First-principles data

| compound | space group | case | functional | remark | result | observed |
|---|---|---|---|---|---|---|
| Na5(CN2)3 | Im-3m | - | r2SCAN meta-GGA | - | 2p-projected electron count per C site in the occupied bands 2.0; occupied C 2p band centre relative to EF -4.55 eV; 2p-projected electron count per N site in the occupied bands 4.0; occupied N 2p band centre relative to EF -2.80 eV | - |
| CoB | Pnma | - | DFT (PBEsol) | - | incompressibility 331 GPa | - |
| Ca3YV4O12 | Pm | - | r²SCAN+U | - | second-order elastic constant C44 123 GPa; second-order elastic constant C55 116 GPa; second-order elastic constant C66 96.2 GPa; second-order elastic constant C15 5.6 GPa; second-order elastic constant C25 0.1 GPa; second-order elastic constant C35 1.8 GPa | - |
| Na6BaI8 | Fm-3m | - | HSE06 hybrid DFT | - | theoretical energy gap 4.64 eV | - |
| CaMgSi | Pnma | - | HSE06 + SOC | - | intrinsic S at 900 K -29 μV K⁻¹ | - |
| NaLiMoF6 | C2/c | - | r²SCAN+U | - | hole effective mass at 5° from the a axis 13 m0 | - |
| Hg2Cd2ZnSe5(001) | I-4m2 | terminated by a half-occupied layer of Hg over Se and Hg, from the bulk band edges | r²SCAN+rVV10 | - | surface ionization energy 5.38 eV | - |
| PtAl4B | I4_1/amd | - | r2SCAN meta-GGA | - | incompressibility 134 GPa | - |
| ZnCrF6 | R-3 | uniaxial [0001] strain of -2.4% | DFT (PBEsol) | - | lowest optical-branch frequency at the BZ center (negative for an imaginary mode) 109.1 1/cm | - |
| HfVInC | P-3m1 | - | DFT-LDA | - | theoretical energy gap 0.00 eV | - |
| Pb2CuUS5 | Cmc21 | - | HSE06 hybrid DFT | - | theoretical smallest direct gap 1.32 eV | - |
| Sr2Ag3GaAl4 | P-4m2 | - | vdW-DF2 | - | N(E) within ~0.4 eV of EF 0.471 states/eV per atom | - |
| Li2Ba2Tl | C2/c | - | HSE06 hybrid DFT | - | theoretical energy gap 0.00 eV | - |
| LaPd2As2 | I4/mmm | - | vdW-DF3-opt2 | - | volume per atom 19.4 Å³/atom | - |
| ordered TiTe1.5Se0.5 | P-3m1 | - | r²SCAN+rVV10 | metallic, and in good metals electrons carry most of the heat | bulk-to-shear modulus ratio 1.50; speed of longitudinal sound waves 3.08 km/s; transverse sound velocity 1.83 km/s; mean acoustic wave velocity 2.03 km/s; TD 203 K; minimum lattice thermal conductivity κ_min 0.43 W/m·K | - |
| DyRh4B4 | P4_2/nmc | - | r2SCAN meta-GGA | - | reflectance trough wavelength 500 nm; reflectance R(λ_dip) 48 % | - |
| I23 Bi12GeO20(110) on I23 Bi12SiO20(110) | - | - | r²SCAN+rVV10 with HSE06 band edges | - | VBM of Bi12GeO20 relative to Bi12SiO20 -0.0212 eV; CBM of Bi12GeO20 relative to Bi12SiO20 -0.0201 eV | - |
| W8Cr | I4/mmm | - | r2SCAN meta-GGA | - | D(EF) 0.39 per eV per atom | - |
| ZrTiN2 | P-6m2 | - | DFT (PBEsol) | - | intrinsic resistivity at 300 K 15.7 micro-ohm cm | - |
| Cu (110)–1L HfS2 interface | - | - | r²SCAN+rVV10 with HSE06 band edges | this method failed a lab check: a barrier's change between two contacts, against spectra | electron injection barrier 0.267 eV; hole injection barrier 1.786 eV | - |
| LaBiZnFeO6 | Pc | - | r²SCAN+U | - | second-order elastic constant C11 214 GPa; second-order elastic constant C12 100 GPa; second-order elastic constant C13 104 GPa; second-order elastic constant C22 145 GPa; second-order elastic constant C23 120 GPa; second-order elastic constant C33 205 GPa | - |
| SiP | R-3m | - | DFT-LDA | - | lowest optical-branch frequency at the BZ center (negative for an imaginary mode) 104.2 1/cm | - |
| Ta2Ni3(110) | P4/nmm | 6.6 Å thin film | optPBE-vdW | - | N(E) within ~0.2 eV of EF 0.679 states/eV per atom | - |
| La2Ni2I | P-6m2 | - | r²SCAN+rVV10 | - | ρλ product along the least favorable axis 56.4 ×10⁻¹⁶ Ω m² | - |
| LiAlO2 | I4_1/amd | - | r2SCAN meta-GGA | - | electron polaron coupling constant α 2.18; electron polaron binding energy 210 meV; effective mass of the electron polaron 0.71 m0; dimensionless Fröhlich hole–phonon coupling constant 4.36; polaronic binding energy of a hole 427 meV; polaron mass for holes 7.7 m0 | - |
| CsRb2Tl3Br6 | C2/m | - | r²SCAN+rVV10 | - | convex hull distance ΔE_hull 34 meV per atom; E_coh per atom 2.98 eV per atom; D_calc 4.94 g/cc; formation enthalpy with spin-orbit coupling -1.404 eV per atom | - |
| Bi2ZnS4 | C2/m | - | r2SCAN meta-GGA | - | me* 0.36 m0 | - |
| Sn4Sb3Se | Cmmm | - | r²SCAN+rVV10 | - | orbital-resolved DOS at EF for Sn 5s (eV⁻¹ per Sn atom) 0.13; orbital-resolved DOS at EF for Sn 5p (eV⁻¹ per Sn atom) 0.21; orbital-resolved DOS at EF for Sb 5s (eV⁻¹ per Sb atom) 0.025; orbital-resolved DOS at EF for Sb 5p (eV⁻¹ per Sb atom) 0.35; orbital-resolved DOS at EF for Se 4p (eV⁻¹ per Se atom) 0.26 | - |
| a-Si0.52Al0.28B0.2O1.76 | - | - | r²SCAN+rVV10 | a learned potential made the glass; this method failed its lab check; its conductivities tend to be low | κAF at 300 K 0.872 W/m·K; thermal diffusivity α at 300 K 0.470 mm²/s | - |
| Sc6Zn5Sn | Cmmm | 119Sn Mössbauer spectroscopy | r2SCAN meta-GGA | - | Sn isomer shift δ (vs. CaSnO3 or SnO2) 1.80 mm/s; electric quadrupole splitting at the tin nucleus 0.15 mm/s; tin electric field gradient (Vzz) -1.77 ×10²¹ V/m²; tin electric field gradient (EFG) asymmetry parameter 0.09 | - |
| Sc4As3S | Cmmm | - | r2SCAN meta-GGA | - | electrical resistivity along the a axis at 300 K 17 micro-ohm cm; ρb(300 K) 16 micro-ohm cm; electrical resistivity along the c axis at 300 K 17 micro-ohm cm | - |
| BaCu | P63/mmc | (0001) surface, ending in Ba over 2 Cu | r²SCAN+rVV10 | - | work function φ 2.58 eV | BaCu (P63/mmc): work function 2.5 eV |